DFT results

1. BaAgIn6 (P4/mmm): r²SCAN formation energy -0.35 eV per atom
2. Mn6PdPt3Ni4 (P1): HSE06 (remark: not the ground state; doubtful: it includes the strain energy of another functional's geometry) formation energy -0.42 eV per atom
3. TiO₅S (Pnma): r²SCAN formation energy -2.21 eV per atom [expt.: TiO5S (phase not stated): formation enthalpy -1637 kJ/mol, or -2.4238 eV/atom (298 K)]
4. Mo₃Hf₂N₆ (P6₃/mcm): r²SCAN formation energy -1.06 eV per atom
5. CoScGeC (Pmc2₁): BEEF-vdW (remark: doubtful: it includes the strain energy of another functional's geometry) formation energy -0.01 eV per atom
6. ordered HfTa₁.₅Nb₁.₅C₄ (C2/m): BLYP (remark: doubtful: it includes the strain energy of another functional's geometry) formation energy -0.78 eV per atom
7. ordered CaAl₁.₅In₀.₅O₄ (Pm): LDA formation energy -3.04 eV per atom
8. CmOAt (P4/nmm): r²SCAN+rVV10 formation energy -2.74 eV per atom
9. SiSe₄ (Iba2): r²SCAN+rVV10 formation energy -0.22 eV per atom
10. Cu2ZnSnS4 (I-4): r²SCAN formation energy -0.57 eV per atom [expt.: formation enthalpy -467.6 kJ/mol]
11. In3Ga2BAs6 (P3m1): PET-OMAD-S (machine-learned potential) formation energy -0.03 eV per atom
12. PuPdI₆ (C2/m): r²SCAN+rVV10 formation energy -0.75 eV per atom
13. Nb₂Ti₄Ge₃C₃ (C2/c): r²SCAN formation energy -0.80 eV per atom
14. ZnAu₃La₄ (Pmm2): r²SCAN formation energy -0.74 eV per atom
15. GaMnZr (Imma): r²SCAN formation energy -0.45 eV per atom
16. Co2Al5 (P63/mmc): r²SCAN+D3 formation energy -0.42 eV per atom [expt.: formation enthalpy -70 kcal/mol (hexagonal)]
17. ordered GaP₀.₆Sb₀.₄ (Imm2): r²SCAN+D3(BJ)-ATM (remark: doubtful: it includes the strain energy of another functional's geometry) formation energy -0.35 eV per atom
18. Sc₃YCNS₂ (C2/m): LDA (remark: doubtful: it includes the strain energy of another functional's geometry) formation energy -1.86 eV per atom
19. SrRhAgAs (P4/nmm): r²SCAN formation energy -0.64 eV per atom
20. NaZn(CO₃)(OH) (Pc): r²SCAN formation energy -1.61 eV per atom
21. Ti₂La₃LiO₉ (P2₁/c): r²SCANh formation energy -3.56 eV per atom
22. Cu₁₀Ge₃ (P6₃): r²SCAN formation energy 0.04 eV per atom
23. Ba2Pt2Au2BiAsSb2 (Pm): SOGGA11 formation energy -0.73 eV per atom
24. YSeF (C2/m): r²SCAN+D3(BJ) formation energy -3.18 eV per atom